First-principles data

Task: estimate the r²SCAN+rVV10 result for hexagonal LaCl3 (P63/m) (at 600 K).
Answer: lattice thermal conductivity within one 100 nm grain (a) 0.98 W/(m K), lattice thermal conductivity within one 100 nm grain (b) 0.98 W/(m K) and lattice thermal conductivity within one 100 nm grain (c) 1.6 W/(m K)

Task: estimate the rVV10 result for PF3 (Ama2).
Answer: volume 16.9 Å³/atom

Q: What does DFT-HSE06 give for GaGeO3 (P-31m) (-3.6% uniaxial strain along [11-20], other dimensions held)?
A: The theoretical smallest direct gap is 4.531 eV.

Q: What does DFT-r2SCAN give for MgPdPtIn intermetallic (F-43m)?
A: The states at the Fermi level per eV per atom of its element (Pd 4d) is 0.25, the states at the Fermi level per eV per atom of its element (Pt 5d) is 0.29, the states at the Fermi level per eV per atom of its element (In 5s) is 0.082 and the states at the Fermi level per eV per atom of its element (In 5p) is 0.48.

Task: estimate the DFT-r2SCAN result for Sc3SiS2 (Immm).
Answer: plasma energy (a) 4.0 eV, plasma energy (b) 4.5 eV and plasma energy (c) 4.0 eV

Task: estimate the DFT (LDA) result for In3GaPSb3 (Pm).
Answer: lowest optical phonon at the zone centre (negative if imaginary) 27.69 cm⁻¹

Q: What does MACE-MPA-0 (machine-learned potential) give for ScCrO4 (I41/amd)?
A: The lowest optical phonon at the zone centre (negative if imaginary) is 59.14 cm⁻¹.

Q: What does DFT (LDA) give for the lithium magnesium cadmium arsenide Li2MgCdAs2 (P-4m2)?
A: The theoretical band gap is 0.83 eV.

Task: estimate the DFT-r2SCAN result for the (001) surface of CaLaPdZn (Amm2) (ending in La over Pd and, on the other side, ending in Ca over Zn).
Answer: mean surface energy 0.62 J/m² and mean tensile surface stress averaged over directions 0.8 N/m

Q: What does DFT-r2SCAN give for the magnesium zinc indium oxide MgZnIn4O8 (R3m)?
A: The density is 6.369 g/cm³, the mean distance to the nearest neighbour is 2.077 Å, the lattice constant a is 6.344 Å, the lattice constant c is 15.19 Å and the mean distance from the In site to its first shell of neighbours is 2.154 Å.

Q: What does r²SCAN+rVV10 give for amorphous Hf68Al20Zr12 oxynitride with 28% N (remark: a learned potential made the glass)?
A: The harmonic heat capacity (100 K) is 0.121 J/(g K), the harmonic heat capacity (150 K) is 0.182 J/(g K), the harmonic heat capacity (200 K) is 0.232 J/(g K), the harmonic heat capacity (250 K) is 0.271 J/(g K), the harmonic heat capacity (300 K) is 0.299 J/(g K) and the harmonic heat capacity (400 K) is 0.337 J/(g K).

Task: estimate the DFT-r2SCAN result for Ca4HoO(BO3)3 (Cm).
Answer: strongest Raman line 941 cm-1, strongest Raman line percent of area 15, strongest Raman line efficiency 11 ×10⁻⁹ per cm per sr, total Raman efficiency 76 ×10⁻⁹ per cm per sr and mean electronic permittivity 3.03

Q: What does MS-B86bl give for Ta8Si (I4/mmm)?
A: The formation energy is -0.07 eV/atom.

Task: estimate the DFT-r2SCAN result for NbAu2Zn intermetallic (P4/mmm).
Answer: field gradient Vzz (Nb) 3.24 ×10²¹ V/m², field gradient's asymmetry (Nb) 0.00, quadrupole coupling size (Nb) 25.1 MHz, highest NQR line (Nb) 4.18 MHz, field gradient Vzz (Zn) -0.21 ×10²¹ V/m² and field gradient's asymmetry (Zn) 0.00

Q: What does r²SCAN shifted to the HSE06 gap give for SrMgSi2O6 (C2/c)?
A: The refractive index at 589 nm (along a) is 1.58, the refractive index at 589 nm (along b) is 1.60 and the refractive index at 589 nm (perpendicular to the ab plane) is 1.61.

Task: estimate the DFT-r2SCAN result for Nb5Mo3 intermetallic (P4/mmm).
Answer: mean Bader charge (Nb) 0.37 e and mean Bader charge (Mo) -0.62 e

Q: What does DFT-r2SCAN give for diopside (CaMgSi2O6) (C2/c)?
A: The field gradient Vzz (Ca) is 4.26 ×10²¹ V/m², the field gradient's asymmetry (Ca) is 0.68, the quadrupole coupling size (Ca) is 4.20 MHz, the highest NQR line (Ca) is 0.857 MHz, the field gradient Vzz (Mg) is 0.35 ×10²¹ V/m² and the field gradient's asymmetry (Mg) is 0.85.
Experimentally, it has a field gradient asymmetry of 0.75 (for Mg, by magic-angle-spinning NMR, on a powder).

Q: What does r²SCAN+rVV10 with HSE06 band edges give for the W(110)/AlN(10−10) interface?
A: The electron barrier is 2.71 eV.

Q: What does r²SCAN+rVV10 shifted to the HSE06 gap give for the potassium erbium magnesium chloride KErMgCl6 (P-31c)?
A: The refractive index at 589 nm (across c) is 1.68 and the refractive index at 589 nm (along c) is 1.66.

Task: estimate the DFT-r2SCAN result for the nickel zinc boride Ni3Zn2B (C2/m).
Answer: elastic constant (C44) 83.4 GPa, elastic constant (C55) 77.8 GPa, elastic constant (C66) 75.2 GPa, elastic constant (C15) 6.6 GPa, elastic constant (C25) -22.1 GPa and elastic constant (C35) 14.5 GPa

Q: What does r²SCAN with HSE06 band edges give for W on InAlP2(110) (remark: this method failed a lab check: a barrier's change between two contacts on one III–V crystal; this method failed a lab check: a barrier's change between two nitrides or other such compounds on Si or Ge)?
A: The electron barrier is 1.04 eV and the hole barrier is 1.20 eV.

Task: estimate the optB86b-vdW result for MoPoTe (P63mc).
Answer: density 9.06 g/cm³

Q: What does r²SCAN+U give for the strontium silver neptunium chloride SrAg2NpCl8 (P-1)?
A: The sizes of spin moments (with spin-orbit coupling, Np) is 2.74 μB and the net spin moment (with spin-orbit coupling) is 2.88 μB per formula unit.

Q: What does HSE06 with spin–orbit coupling give for the AlGaAs (Al fraction 0.75)/In0.125Al0.125Ga0.75As interface, (001) orientation, at the in-plane lattice constant of GaAs?
A: The electron barrier from the first layer into the second is -0.268 eV, the hole barrier from the first layer into the second is -0.413 eV, the theoretical first layer's gap is 1.96 eV and the theoretical second layer's gap is 1.28 eV.